Computed values

an Au1 V1(0 1 0) slab (space group P2$_1$/m) (8.2 Å film) was studied in r²SCAN, where its average nearest-neighbor distance ⟨d$_{NN}$⟩ equals 2.454 angstrom, its vertical distance between the film's topmost and bottommost nuclei equals 9.056 angstrom and its separation of the closest pair of atoms equals 2.140 angstrom.
Within r²SCAN, Ga1 La2 Ni3 (space group P6$_3$/mmc) is found to have a mean net atomic charge of La from Bader analysis of 1.43 e, a mean net atomic charge of Ni from Bader analysis of -0.78 e and a mean net atomic charge of Ga from Bader analysis of -0.53 e.
Within DSH, Ge2 La1 Nb1 O8 (space group I$\bar{4}$) is found to have a computed max. energy gap near E$_F$ of 5.112 eV and a computed E$_{LUMO}$ − E$_{HOMO}$ of 5.112 eV.
Al2 Ga2 O9 Sb2 (space group Pbam) was studied in r²SCAN, where its bulk elastic modulus equals 120 GPa.
Within AM05, Bi1 Fe1 O3 (space group R3c) (remark: not the ground state) is found to have a density of states within about 0.2 eV of the Fermi energy of 0.599 states/eV per atom, a spin polarization ratio near the Fermi energy of -58.24 % and a largest on-site spin moment of 2.698 μB. In experiments on it, the ordered moment is 4.11 μB (rhombohedrally distorted perovskite, single crystal, for Fe).
Within r²SCAN with HSE06 band edges, a barium atom occupying a cesium lattice site in C2 Cs1 O6 Sm1 (space group C2/c) (in the growth that favours it most) (remark: further charges may be stable) is found to have a formation energy with the Fermi level at midgap of 0.44 eV.
Within r²SCAN with HSE06 band edges, WRh3 on Si(111) (remark: this method failed its lab check) is found to have an n-type SBH of 0.63 eV and a p-type SBH of 0.49 eV.
Within r²SCAN, Cu1 Ga1 S4 Zn2 (space group I$\bar{4}$) is found to have a frequency of the lowest Γ-point optical mode (negative values denote imaginary frequencies) of 88.82 cm^-1.
beta-Si$_3$N$_4$ (at 6 GPa) was studied in HSE06+BSE, where its lowest direct exciton binding energy equals 0.435 eV and its index of refraction n at a wavelength of 589 nm accounting for electron-hole attraction equals 2.044. In the lab, Si3N4 (β, P63/m) at ambient pressure shows a refractive index of 2.05 (at 589 nm, least principal value). In the lab, Si3N4 (γ (spinel type), Fd-3m) at ambient pressure shows an exciton binding energy of 0.6 eV.
Nb1 O5 Ta1 (space group Pm) (at 10 GPa) was studied in BLYP, where its volume per atom equals 13.2 A^3/atom.
Within PBEsol+DMFT at 600 K with a fixed double counting, B1 Co7 H9 Sm5 (space group P4/nmm) (double counting: fixed, bands: pbesol, kelvin: 600) (remark: 4f levels left out) is found to have a magnetic-ion share of the DMFT DOS at the gap edge where that share is smaller (0 if gapless or if a wide band sets the gap) of 0.00 %.
Er1 Fe6 Sn6 (space group Cmcm) was studied in r²SCAN, where its electronic density of states at the Fermi level N(E$_F$) equals 0.39 per eV per atom.